Calculated properties

Cd2ZnSe2S in Cmc21, no. 36, Se antisite on the S site (SeS), at the chemical potential limit most favorable to the defect by r2SCAN+rVV10 with HSE06 band edges (remark: Its formation energy is below zero at every Fermi level, so either the crystal takes up this defect in bulk, or a competing phase that would limit it isn't listed) → E_form at the VBM (q = 0) -0.13 eV
MgTeO4 in P2/c, O vacancy, site 4g at 0.24 0.12 0.59 by r2SCAN with HSE06 band edges (remark: further charges may be stable) → photoluminescence linewidth at 300 K for recombination of a conduction-band electron with the defect in charge state +1 0.68 eV
α-cristobalite silicon dioxide in P41212, no. 92, (101) surface, O termination above SiO, from the bulk band edges by HSE06 → CBM depth below vacuum 1.10 eV [measured: SiO2 (amorphous): surface electron affinity 0.9 eV (300 K, approximate)]
CoCl2·2H2O in C2/m, no. 12 by r2SCAN+U+rVV10 → slope of E_g versus pressure -8.0 meV/GPa, calculated band gap volume deformation potential 0.19 eV, calculated slope of the minimum direct gap vs. ln(V/V_0) 0.00 eV, slope of ln(magnetic moment) vs. ln(volume) 0.01, modulus of hydrostatic compression 24.1 GPa
lanthanum yttrium oxide in Imma, no. 74 by r2SCAN → m*_DOS (electrons) 1.1 mₑ, CB effective density of states at 300 K 3e+19 cm^-3, energy separation between the two lowest conduction bands 0.44 eV, hole effective mass m_h* 1.5 mₑ, valence-band density-of-states effective mass 1.6 mₑ, VB effective density of states at 300 K 5.1e+19 cm^-3
BaInGa in C2/m, no. 12, (010) surface, BaInGa termination above BaInGa by r2SCAN → average surface stress (f_xx + f_yy)/2 (positive in tension) 0.9 N/m
ScCo2SiC in Cmcm, no. 63 by r2SCAN → ⟨q_Bader⟩(Sc) 1.73 e, ⟨q_Bader⟩(Co) -0.30 e, ⟨q_Bader⟩(Si) 0.15 e, ⟨q_Bader⟩(C) -1.28 e
ordered Al2Hf0.5Zr0.5N2 in P2/m, no. 10 by HSE06+D3(BJ) → atomic volume 11.1 Å3/atom
InSbO2 in P63/mmc, no. 194 by r2SCAN → lowest Γ-point phonon frequency excluding acoustic modes (imaginary reported as negative) 41.57 1/cm
MnTa2S6 in C2/m, no. 12, at 300 kelvin by r2SCAN+rVV10 → lattice component of thermal conductivity (κ_l) 16 W/mK, isotopically pure lattice thermal conductivity 16 W/mK, polycrystalline lattice thermal conductivity (100 nm grain size) 7.8 W/mK, lattice thermal diffusivity 8.4 mm²/s, volumetric heat capacity at constant volume 1.87 MJ/(m³ K), heat-capacity-weighted anharmonic linewidth-to-frequency ratio in percent 0.97
BaCu3InS4 in Ama2 by HSE06 → calculated E_g 2.10 eV [measured: band gap 2.02 eV (UV-vis diffuse reflectance)]
Cd2SSe in Pmmn by PBEsol (remark: doubtful: it relaxed to a cell whose proportions differ from the given one's by over 8%) → density of states within about 0.4 eV of the Fermi energy 0.263 states/eV per atom, energy per atom referenced to the I41/amd atomic arrangement -1.950 meV atom⁻¹
BaPdZnAs2 in I-4m2, no. 119 by r2SCAN → density of states within about 0.2 eV of the Fermi energy 0.502 states/eV per atom, directionally averaged bare plasma frequency 4.027 eV, in-plane Drude plasma frequency 4.441 eV, c-axis Drude plasma frequency 3.038 eV, direction-averaged ρλ 16.28 10⁻¹⁶ Ω m², basal-plane ρλ 13.33 10⁻¹⁶ Ω m²
ordered Ta3Ga0.5Al0.5 in R-3, no. 148 by r2SCAN → tantalum 5d density of states at the Fermi energy per eV per tantalum atom 1.11, gallium 4s density of states at the Fermi energy per eV per gallium atom 0.037, gallium 4p density of states at the Fermi energy per eV per gallium atom 0.34, aluminum 3p density of states at the Fermi energy per eV per aluminum atom 0.32
RuCoPt2Al6 in P3m1, no. 156 by HSE06 → atomic volume 15.0 Å3/atom
barium copper sulfur fluoride in P4/nmm, no. 129, self-trapped hole (STH) by r2SCAN (remark: no self-trapped carrier was found) → self-trapping energy 0.00 eV
ordered Sr0.5Ca0.5SnO3 in Imm2, no. 44, fixed SrPbSn2O6 cell by PBEsol+D3 → calculated E_g 1.80 eV
ordered ScHf0.5Ti0.5Ir2 in P4/mmm, no. 123 by r2SCAN → formation energy -1.04 eV atom⁻¹
Zn2SnTe4 in P-42m, no. 111, conduction electrons by HSE06 with spin–orbit coupling → maximum power factor divided by relaxation time at 300 K with a Seebeck coefficient magnitude of at least 100 μV/K 2.7 ×10¹⁰ W/(m K² s)
TaNi2TeSe in Pnma, no. 62 by r2SCAN+rVV10 → tellurium 5p occupation number per atom 4.2, centre of gravity of the occupied Te 5p states with respect to the Fermi energy -3.92 eV, selenium 4p occupation number per atom 4.5, centre of gravity of the occupied Se 4p states with respect to the Fermi energy -3.91 eV
Ti6Fe7Al16 in Fm-3m, no. 225 by r2SCAN → C11 192 GPa, C12 87.0 GPa, C44 115 GPa
CoPt3 in Pm-3m, no. 221 by PBEsol → density of states within about 0.2 eV of the Fermi energy 1.334 states/eV per atom, mean carrier speed at the Fermi energy 3.169 10⁵ m/s, spin polarisation of the electronic states near the Fermi level -44.37 %, polycrystalline shear modulus in the Voigt-Reuss-Hill approximation 105.2 GPa, Young's modulus (Voigt–Reuss–Hill average) 278.9 GPa, second-order elastic constant C11 367.4 GPa [measured: C11 297 GPa (L12 ordered (Cu3Au type), single crystal, 300 K, inelastic neutron scattering)]
Yb2Ge in Pnma, no. 62, (001) surface, Yb termination above Ge by r2SCAN → Yb surface-atom displacement along the outward normal, referenced to the slab center 0.17 Å
Pa3Au4Zn2 in C2/m, (100) surface by r2SCAN+rVV10 → work function 3.62 eV
Ag2CdSnS4 in I-42m, (102) surface, ending in Ag2CdSnS4 over Ag2CdSnS4 by r2SCAN+rVV10 → surface energy σ 0.59 J m⁻²
ordered SrHf0.25Ti0.75O3 in Cmmm, no. 65 by r2SCAN → average QTAIM atomic volume of Sr 16.0 Å^3, average QTAIM atomic volume of Hf 9.3 Å^3, average QTAIM atomic volume of Ti 6.7 Å^3, average QTAIM atomic volume of O 13.0 Å^3
HgWO4 in I41/a by PBEsol → second-order elastic constant C44 -3.47 GPa
F-43m InAs(110) on P-4m2 InGaSb2(112) [zincblende (110)], fit 2 by r2SCAN+rVV10 with dielectric-dependent hybrid r2SCAN band edges (remark: not checked against measurements) → E_v(InAs) - E_v(InGaSb2) -0.67 eV, E_c(InAs) - E_c(InGaSb2) -0.44 eV
SrPdCl6 in R-3m, no. 166 by r2SCAN+rVV10 → electron effective mass 0.41 mₑ
Fm-3m Al(110) on Pm-3m Ca3SnO(110) by r2SCAN+rVV10 (remark: this method failed a lab check: work of separation) → work of separation (WoS) 1.38 J m⁻²
La5Sb4Te in Immm, no. 71 by r2SCAN+rVV10 → C11 101 GPa, C12 15.4 GPa, C13 58.5 GPa, C22 145 GPa, C23 15.4 GPa, C33 99.3 GPa
HfZrCu3 in Cmcm, no. 63 by r2SCAN → hafnium electric field gradient (V_zz) -4.78 ×10²¹ V/m², EFG asymmetry parameter η at the Hf site 0.70, magnitude of e²qQ/h at the Hf site 389 MHz, highest-frequency Hf NQR line 79.1 MHz, zirconium electric field gradient (V_zz) 2.97 ×10²¹ V/m², EFG asymmetry parameter η at the Zr site 0.33